[DFT-r2SCAN] ilmenite-type cadmium titanium oxide: maximum phonon frequency ω_max at the Gamma point (no NAC) = 693 cm^-1, dominant Raman peak position (120–400 cm⁻¹ window) = 318 cm^-1, scattering efficiency S of the strongest band at Raman shifts from 120 to 400 cm⁻¹ = 581.5 10⁻⁹ per cm and steradian, total Raman dS/dΩ (non-LO modes, 120–400 cm⁻¹) = 1352.2 10⁻⁹ per cm and steradian, fraction of the full spectrum's integrated Raman intensity due to the strongest line from 120 to 400 cm⁻¹ = 27 %; vs lab value: highest zone-centre phonon = 694 cm⁻¹ (powder, Raman spectroscopy)
[r2SCAN+rVV10] ordered CsIn₀.₅Al₀.₅Cl₃ (Fm3̄m): maximum phonon frequency ω_max at the Gamma point (no NAC) = 317 cm^-1, dominant Raman peak position (120–400 cm⁻¹ window) = 299 cm^-1, scattering efficiency S of the strongest band at Raman shifts from 120 to 400 cm⁻¹ = 462.9 10⁻⁹ per cm and steradian, total Raman dS/dΩ (non-LO modes, 120–400 cm⁻¹) = 877.9 10⁻⁹ per cm and steradian, fraction of the full spectrum's integrated Raman intensity due to the strongest line from 120 to 400 cm⁻¹ = 53 %
[DFT-r2SCAN] GdFe₂H₆ (F4̄3m): maximum phonon frequency ω_max at the Gamma point (no NAC) = 1796 cm^-1, lowest optical phonon frequency = -305 cm^-1
[DFT-r2SCAN] zinc selenite (ZnSeO₃) (Pnma): maximum phonon frequency ω_max at the Gamma point (no NAC) = 785 cm^-1, dominant Raman peak position (700–1400 cm⁻¹ window) = 750 cm^-1, scattering efficiency S of the strongest band at Raman shifts from 700 to 1400 cm⁻¹ = 705.9 10⁻⁹ per cm and steradian, total Raman dS/dΩ (non-LO modes, 700–1400 cm⁻¹) = 730.3 10⁻⁹ per cm and steradian, fraction of the full spectrum's integrated Raman intensity due to the strongest line from 700 to 1400 cm⁻¹ = 54 %
[DFT-r2SCAN] mercury(II) tungstate (HgWO₄) (C2/c): maximum phonon frequency ω_max at the Gamma point (no NAC) = 938 cm^-1, dominant Raman peak position (120–400 cm⁻¹ window) = 189 cm^-1, scattering efficiency S of the strongest band at Raman shifts from 120 to 400 cm⁻¹ = 279.7 10⁻⁹ per cm and steradian, total Raman dS/dΩ (non-LO modes, 120–400 cm⁻¹) = 988.5 10⁻⁹ per cm and steradian, fraction of the full spectrum's integrated Raman intensity due to the strongest line from 120 to 400 cm⁻¹ = 10 %; vs lab value: highest zone-centre phonon = 924 cm⁻¹ (powder, Raman scattering at ambient pressure)
[DFT-r2SCAN] dolomite CaMg(CO3)2 (R-3): maximum phonon frequency ω_max at the Gamma point (no NAC) = 1453 cm^-1, dominant Raman peak position (120–400 cm⁻¹ window) = 307 cm^-1, scattering efficiency S of the strongest band at Raman shifts from 120 to 400 cm⁻¹ = 24.7 10⁻⁹ per cm and steradian, total Raman dS/dΩ (non-LO modes, 120–400 cm⁻¹) = 39.9 10⁻⁹ per cm and steradian, fraction of the full spectrum's integrated Raman intensity due to the strongest line from 120 to 400 cm⁻¹ = 28 %; vs lab value: highest zone-centre phonon = 1441 cm⁻¹ (295 K, Raman)
[DFT-r2SCAN] BaVO₃F (Pnma): maximum phonon frequency ω_max at the Gamma point (no NAC) = 1005 cm^-1, scattering efficiency S of the strongest band at Raman shifts from 120 to 400 cm⁻¹ = 124.1 10⁻⁹ per cm and steradian, total Raman dS/dΩ (non-LO modes, 120–400 cm⁻¹) = 524.5 10⁻⁹ per cm and steradian, fraction of the full spectrum's integrated Raman intensity due to the strongest line from 120 to 400 cm⁻¹ = 3 %
[DFT-r2SCAN] KGdIrH₆ (F4̄3m): maximum phonon frequency ω_max at the Gamma point (no NAC) = 1848 cm^-1, lowest optical phonon frequency = 86 cm^-1, in-phase vibration frequency of H and its periodic replicas = 1166 cm^-1